First-principles data

formula  symmetry  case  experiment  theory  volume [Å³ per atom]
Al2AsP  P-6m2  superlattice with 1/1 periodicity  -  LAK  17
Sc2ZnAl3  R-3m  -0.75% (0001) biaxial strain  -  PET-OMat-S (machine-learned potential)  18
PmTaBr8  P-1  -  -  r²SCAN+rVV10  38
Ag2Ta2(P2O7)3  P63/m  -  -  r2SCAN meta-GGA  15
LaSbS2F2  Pmn21  +1.5% (001) biaxial strain  -  PET-OMAD-S (machine-learned potential)  19
Ti4Co2Au2Zn  I4/mmm  -  -  r2SCAN meta-GGA  15
Ti3ZrBi2P2  P-6m2  -  -  HSE06 hybrid DFT  19
Mo4Ir  I4/m  -  -  r2SCAN meta-GGA  15
UCuSb2  P4/nmm  -  -  MACE-MPA-0 (machine-learned potential)  23
In3GaSb2As2  Cm  -  -  r2SCAN meta-GGA  30
Sc4Ti3O12  P-1  -  -  r2SCAN meta-GGA  11
Ba2ScAuS6  Fm-3m  -  -  MACE-MPA-0 (machine-learned potential)  25
Hf2ZnN  P63/mmc  at 6 gigapascals  -  r²SCAN+SOC  15
PbSnS2  Pmc21  -  -  r²SCAN+rVV10  25
LaYPdZn  Amm2  -  -  r2SCAN meta-GGA  25
potassium oxopentachloromolybdate(V)  I4mm  -  K2MoOCl5 (Pnma): volume = 25.21 Å³/atom (diffraction)  PET-OMat-S (machine-learned potential)  28
VMoGe4  Cmmm  -  -  DFT-LDA  14
LuCu3CrTc3O12  R-3  -  -  r²SCAN+U  10
Ba2(Se2O5)(SeO3)  P-1  -  -  r2SCAN meta-GGA  19
Y3N2  R-3m  -  -  HSE06 hybrid DFT  18
Cd4ZnS5  R3m  +0.8% (0001) biaxial strain  -  PET-MAD-S 1.6 (machine-learned potential)  24
Ti5NbAl2C4  P3m1  -  -  DFT (PBEsol)  13
BaSr2LaSe4  P2/m  -  -  r²SCAN+rVV10  31
Rb2MgO2  Ibam  -  -  r2SCAN meta-GGA  19
CaY4Pd15  P4/mmm  -  -  r2SCAN meta-GGA  17
Ti4TaAl5  P4/mmm  -  -  r2SCAN meta-GGA  16
BaHg2  Imma  -  -  MACE-MPA-0 (machine-learned potential)  33
Si2(CN2)N2  Aea2  -  -  PBE0  13
PdAgZnAl  F-43m  -  -  DFT (PBEsol)  15
HfZr3Hg2  P4mm  -  -  r2SCAN meta-GGA  22
Pd2Se3  Pmmn  -  -  r2SCAN meta-GGA  25
MgAg5  P-62m  -  -  DFT-LDA  16